Laboratory data

When PSBr3 (D1_1 type, Pa-3, 40 atoms per cell) is measured, the unit cell volume is 1349 Å³, or 33.73 Å³ per atom.
Researchers measured Bi (R-3m, hexagonal axes, 6 atoms per cell, 78 K, diffraction) and found that its unit cell volume is 210.4 Å³, or 35.07 Å³ per atom.
When Pd2Mo3N (P4132, 24 atoms per cell, synchrotron powder X-ray diffraction) is measured, the unit cell volume is 316.8 Å³, or 13.20 Å³ per atom.
When KCrS2 (R-3m, hexagonal axes, Z = 3, diffraction) is measured, the unit cell volume is 239.9 Å³, or 19.99 Å³ per atom.
Researchers measured Ca2MnAlO5 (Ima2, Z = 4, diffraction) and found that its unit cell volume is 427.3 Å³, or 11.87 Å³ per atom.
When PuRh3 (Pm-3m, Z = 1, X-ray powder diffraction) is measured, the unit cell volume is 66.04 Å³, or 16.51 Å³ per atom.
When C7H9FN2O2 (P-1, 42 atoms per cell, 296 K, diffraction) is measured, the unit cell volume is 408.1 Å³, or 9.72 Å³ per atom.
Researchers measured KLiSe (P4/nmm, Z = 2, Guinier X-ray powder diffraction) and found that its unit cell volume is 147.7 Å³, or 24.62 Å³ per atom.
Researchers measured Mn2O3 (Pbca, 80 atoms per cell, 2 K, neutron powder diffraction) and found that its unit cell volume is 833.3 Å³, or 10.42 Å³ per atom.
When Li2Ge4O9 (Pca21, 60 atoms per cell, 298 K, diffraction) is measured, the unit cell volume is 681.7 Å³, or 11.36 Å³ per atom.
Researchers measured Ni3P (I-4, Z = 8, powder, X-ray diffraction) and found that its unit cell volume is 351.3 Å³, or 10.98 Å³ per atom.
When SmAlO3 (Pnma, Z = 4, diffraction) is measured, the unit cell volume is 209.2 Å³, or 10.46 Å³ per atom.